Computed values

[HSE06] perovskite dysprosium manganite (remark: 4f levels left out): computed minimum direct energy gap = 1.91 eV
[r2SCAN] triclinic Cu2VO5 [P-1]: computed minimum direct energy gap = 0.72 eV
[HSE06] orthorhombic BaCdO2 [Pnma]: computed minimum direct energy gap = 2.37 eV, computed band gap in the presence of spin-orbit coupling = 2.26 eV
[HSE06] monoclinic BaMoO4Cl [C2/m]: computed minimum direct energy gap = 4.16 eV, computed band gap in the presence of spin-orbit coupling = 4.04 eV
[HSE06] triclinic C18H12O4S4 [P-1]: computed minimum direct energy gap = 3.17 eV, computed band gap in the presence of spin-orbit coupling = 2.97 eV
[HSE06] tetragonal Sr3Y2O6 [I4/mmm]: computed minimum direct energy gap = 4.39 eV, computed band gap in the presence of spin-orbit coupling = 4.08 eV
[HISS] orthorhombic PdSe2 [Pbca], on the r2SCAN+rVV10 structure: computed minimum direct energy gap = 1.55 eV
[HSE06] olivine-type lithium zinc chloride: computed minimum direct energy gap = 6.27 eV, computed band gap in the presence of spin-orbit coupling = 6.24 eV
[HSE06] monoclinic LiSmO2 [P21/c] (remark: 4f levels left out): computed minimum direct energy gap = 5.53 eV
[HSE06] Ag6HgF8 [R-3]: computed minimum direct energy gap = 1.65 eV, computed band gap in the presence of spin-orbit coupling = 1.52 eV, computed SOC-corrected minimum direct gap = 1.54 eV
[HSE06] monoclinic Sr2AsH [P21/c]: computed minimum direct energy gap = 2.34 eV, computed band gap in the presence of spin-orbit coupling = 2.14 eV
[GW (G0W0@r2SCAN)] orthorhombic LiSrSb [Pnma]: computed minimum direct energy gap = 1.62 eV, QP renormalization factor Z_VBM = 0.77, Z_CBM = 0.78, computed band gap in the presence of spin-orbit coupling = 1.47 eV, computed SOC-corrected minimum direct gap = 1.47 eV
[HSE06] FrGdHgS3 [Cmcm]: computed minimum direct energy gap = 2.93 eV, computed band gap in the presence of spin-orbit coupling = 2.90 eV
[HSE06] trigonal K3AcNb2O8 [P-3m1]: computed minimum direct energy gap = 5.68 eV, computed band gap in the presence of spin-orbit coupling = 5.63 eV, computed SOC-corrected minimum direct gap = 5.66 eV
[r2SCAN] tetragonal Ti4OsBi2 [I4/mcm]: computed minimum direct energy gap = 0.25 eV
[HSE06] orthorhombic Ba2BiInSe5 [Cmc21]: computed minimum direct energy gap = 2.09 eV, computed band gap in the presence of spin-orbit coupling = 1.64 eV, computed SOC-corrected minimum direct gap = 1.91 eV [measured: optical gap 1.4 eV (powder, 298 K, diffuse reflectance)]
[vdW-DF-cx] orthorhombic ytterbium dichloride [Pbca]: computed minimum direct energy gap = 1.04 eV
[HSE06] tetragonal AgAlGeS4 [I-4]: computed minimum direct energy gap = 3.60 eV, computed band gap in the presence of spin-orbit coupling = 3.34 eV
[HSE06] orthorhombic KBiCd2F8 [Pmmm]: computed minimum direct energy gap = 5.86 eV, computed band gap in the presence of spin-orbit coupling = 5.21 eV, computed SOC-corrected minimum direct gap = 5.51 eV
[HSE06] triclinic BaCu2Sb2Se6 [P-1]: computed minimum direct energy gap = 1.00 eV, computed band gap in the presence of spin-orbit coupling = 0.87 eV, computed SOC-corrected minimum direct gap = 0.98 eV
[HSE06] BiSeI [P21/m]: computed minimum direct energy gap = 2.09 eV, computed band gap in the presence of spin-orbit coupling = 1.04 eV, computed SOC-corrected minimum direct gap = 1.15 eV [measured: BiSeI (Pnma): smallest direct gap 1.39 eV (film, room-temperature photoluminescence peak), band gap 1.29 eV (powder, diffuse reflectance)]
[HSE06] monoclinic Bi2InS4Cl [C2/m]: computed minimum direct energy gap = 2.41 eV, computed band gap in the presence of spin-orbit coupling = 2.09 eV, computed SOC-corrected minimum direct gap = 2.16 eV
[HSE06] orthorhombic Sr2Bi2O7 [Imma]: computed minimum direct energy gap = 1.80 eV, computed band gap in the presence of spin-orbit coupling = 1.70 eV, computed SOC-corrected minimum direct gap = 1.82 eV
[HSE06] tetragonal AgMn2InTe4 [I-42m]: computed minimum direct energy gap = 2.13 eV, computed band gap in the presence of spin-orbit coupling = 1.95 eV